Simulation summary

Compound  Space group  System  Method  Result  observed
Ge(SO3)2  P21/c  O vacancy, site 4e at 0.28 0.17 0.97  r²SCAN with HSE06 band edges  0–0 transition energy for electron capture starting from charge state +1 2.82 eV; dFC (electron capture, initial charge state +1) 1.35 eV; mean energy of the phonons coupled to electron capture by a center of charge +1 69 meV; configuration-coordinate crossing-point barrier for electron capture by the +1 charge state 0.40 eV; peak emission energy Eem for electron capture at charge +1 (if radiative) 1.47 eV; full width at half maximum of the emission band at 300 K for electron capture at charge +1 0.77 eV  -
AgGe₂LaNi  #119  -  r2SCAN  reflectance at a wavelength of 450 nm 47 %; reflectance at a wavelength of 550 nm 46 %; reflectance at a wavelength of 633 nm 44 %; reflectance at a wavelength of 650 nm 44 %  -
CaLa₂Te₄  #122  valence-band holes  HSE06 + spin-orbit coupling  300 K Seebeck coefficient when doped to 1e+18 carriers per cubic centimeter 454 μV/K; 300 K Seebeck coefficient when doped to 1e+19 carriers per cubic centimeter 259 μV/K; 300 K Seebeck coefficient when doped to 1e+20 carriers per cubic centimeter 103 μV/K; 300 K Seebeck coefficient when doped to 1e+21 carriers per cubic centimeter 42 μV/K  -
K8SnSb4  Fd-3m  -  r²SCAN+rVV10  cell volume per atom 41.1 A^3/atom  volume 41.48 Å³/atom (diffraction)
Ag₂CdGeSe₂Te₂  #5  -  TASK  calculated VBM–CBM gap 0.69 eV  -
NbSc₂Zn  #123  -  r2SCAN  stiffness matrix element C11 145 GPa; stiffness matrix element C12 48.7 GPa; stiffness matrix element C13 76.3 GPa; stiffness matrix element C33 126 GPa; stiffness matrix element C44 70.4 GPa; stiffness matrix element C66 37.5 GPa  -
CaC  C2/m  -  rev-vdW-DF2  net magnetic moment μ 0.00 μB/atom  -
CaIr₂ScZr  #119  -  r2SCAN  free-carrier plasma frequency 3.77 eV; Fermi-surface rms average of vF 4.92 ×10⁵ m/s; resistivity–mean free path product (ρλ) 17.6 ×10⁻¹⁶ Ω m²; smallest intraband plasma frequency 3.02 eV; ħω_p (max) 4.94 eV; resistivity × MFP along the best axis 10.3 ×10⁻¹⁶ Ω m²  -
Ba₂CuP₂Pd  #187  -  r2SCAN  average Ba Bader charge 1.31 e; average Pd Bader charge -0.46 e; average Cu Bader charge 0.01 e; average P Bader charge -1.08 e  -
trigonal SnS₂(0001)/trigonal HfS₂(0001) junction, coincidence cell 2  -  -  r²SCAN+rVV10  separation work 0.238 J m⁻²; minimum distance across the interface d_min 3.40 Å; interfacial dipole -0.0472 eV  -
FeHfSi₂Zr  #12  -  r2SCAN  density of states at the Fermi energy including spin-orbit interaction 0.46 per eV per atom; cohesive energy per atom with spin-orbit coupling (SOC) 5.87 eV per atom  -
Rb4MgBr6  R-3c  -  r²SCAN+rVV10  bulk modulus B0 17 GPa  -
CuRuSc₂  #225  -  PBEsol  density of states within about 0.2 eV of the Fermi energy 0.544 states/eV per atom; mean magnitude of the group velocity on the Fermi surface 5.484 10⁵ m/s; Hill shear modulus 49.37 GPa; E_Hill 131.3 GPa; second-order elastic constant C11 177.3 GPa; second-order elastic constant C12 103.5 GPa  -
ordered Mg₀.₈Zn₀.₂Se  #36  -  DD-r²SCANH with spin-orbit coupling  offset of the lowest direct gap above the band gap computed with DD-r²SCANH 0.00 eV  -
antifluorite Mg₂Pb  -  -  HSE06 + spin-orbit coupling  300 K intrinsic carrier concentration 1e+20 cm^-3; 600 K intrinsic carrier concentration 1.3e+20 cm^-3; 900 K intrinsic carrier concentration 1.7e+20 cm^-3  -
AlHf₂Pt₂Sb  #122  electron transport  HSE06 + spin-orbit coupling  300 K Seebeck coefficient when doped to 1e+18 carriers per cubic centimeter -484 μV/K; 300 K Seebeck coefficient when doped to 1e+19 carriers per cubic centimeter -293 μV/K; 300 K Seebeck coefficient when doped to 1e+20 carriers per cubic centimeter -153 μV/K; 300 K Seebeck coefficient when doped to 1e+21 carriers per cubic centimeter -49 μV/K  -